- monoclinic BaAl2P2 (P21/m): r2SCAN formation energy -0.87 eV/atom
- GaSe/MoxW1−xSe2 (x = 0.25) heterobilayer: r²SCAN+rVV10 binding energy between the layers 14.6 meV Å⁻², interlayer separation 3.53 Å, interface dipole energy -0.0304 eV
- tetragonal RbInTe2 (I4/mcm): HSE06+D3 computed band gap 1.83 eV
- 2H-SiC, +0.8% biaxial strain in the (11-20) plane: GFN1-xTB (tight binding) cell volume per atom 11.5 Å^3/atom; vs experiment: unstrained SiC (P63mc): volume 10.34 Å³/atom (diffraction)
- WSi2 contact to Si(111), with segregated Ag: r²SCAN with HSE06 band edges (remark: this method failed its lab check) Schottky barrier height for electrons 0.79 eV, Schottky barrier height for holes 0.32 eV
- rhombohedral MgIn2Te4 (R-3m): r²SCAN+rVV10 NN In–Te separation 2.71 Å, NN Mg–Te separation 2.93 Å
- P63/mmc Hf(10-11) on Fm-3m TiN(100): r²SCAN+rVV10 ideal work of separation 3.45 J m⁻², closest atomic contact across the interface 2.17 Å, work function difference (Hf minus TiN) 1.26 eV
- tetragonal Rb2SeI2Cl4 (I4/m): r²SCAN+rVV10 shifted to the HSE06 gap no(589 nm) 2.39, refractive index nc at 589 nm 3.74
- calcite (CaCO3): r²SCAN shifted to the HSE06 gap long-wavelength refractive index 1.61, clamped-ion dielectric permittivity ε(∞) 2.60, refractive index at a wavelength of 589 nm 1.63, double refraction at long wavelengths 0.167, Δn at 589 nm 0.175, νd 67; vs experiment: refractive index 1.63 (powder, filler pigment), electronic permittivity 2.182 (calcite, along c, extrapolated from visible refractive index, refractive index dispersion), size of the birefringence 0.172 (calcite, optically negative)
- trigonal HfTaNb (P3m1), (11-20) surface, 7.0 Å film: HSE06 computed band gap 0.00 eV
- monoclinic Gd2ZnTiO6 (P21/c), at 600 K: r2SCAN frequency below which phonons contribute 50% of κL in 100 nm grains 60 cm^-1, frequency below which phonons contribute 90% of κL in 100 nm grains 248 cm^-1
- IrCu5Al6 (Immm): r2SCAN average Bader charge of Ir -3.72 e, average Bader charge of Cu -1.33 e, average Bader charge of Al 1.73 e
- MgPd4Zn (C2/m): r2SCAN K0 144 GPa
- Cu3Au-type NbIr3, +2% uniaxial strain along [111]: PBEsol (remark: without LO-TO splitting) maximum zone-center phonon frequency (no LO-TO splitting) 179 cm^-1
- tetragonal YRhC (P42/mmc): r2SCAN formation energy -0.53 eV/atom
- orthorhombic ZrGaAl6 (Cmmm): r2SCAN (remark: metallic, and in good metals electrons carry most of the heat) K/μ 1.86, longitudinal wave velocity 6.33 km s⁻¹, vt 3.55 km s⁻¹, average acoustic velocity 3.95 km s⁻¹, Debye temperature 457 K, κL,min 1.1 W/m·K
- rhombohedral CdSnF6 (R-3), F-site vacancy: r²SCAN with HSE06 band edges ZPL energy for hole capture by the -1 charge state 4.70 eV, lattice relaxation energy for hole capture by the -1 charge state 1.58 eV, average phonon energy ⟨ħω⟩ for hole trapping at a defect of charge -1 39 meV, classical hole capture barrier (q = -1) 1.53 eV, vertical emission energy for radiative hole capture by the -1 state 3.11 eV, luminescence band width at 300 K for capture of a hole by the defect with charge -1 0.73 eV
- calcite-type FeBO3: HSE06 fit to orders, Monte Carlo (remark: classical, and 377 K with the quantum factor) T_N (HSE06, fit to magnetic configurations) 269 K; vs experiment: Néel temperature 348 K (weak ferromagnet)
- monoclinic AgRhTe4 (P2/m): r²SCAN+rVV10 electronic density of states N(EF) with SO coupling 0.36 per eV per atom
- triclinic Ba5In5O12 (P-1): r2SCAN NN In–O separation 2.08 Å, NN Ba–O separation 2.63 Å
- monoclinic La2Pd6As (C2/m): r2SCAN average Bader charge of La 1.58 e, average Bader charge of Pd -0.47 e, average Bader charge of As -0.30 e
- ScPtSi (P-62m): r2SCAN optical reflectivity R at 450 nm 42 %, optical reflectivity R at 550 nm 42 %, optical reflectivity R at 633 nm 45 %, optical reflectivity R at 650 nm 46 %
- monoclinic FeSe2O5 (C2/c): r²SCAN+U mean local plus induced spin moment per Fe atom 4 Bohr magnetons
- monoclinic C7H4O6Ru (P21/c): r²SCAN+rVV10 O 2p orbital occupancy per atom 4.5, mean energy of the filled oxygen 2p states measured from the valence band edge -5.66 eV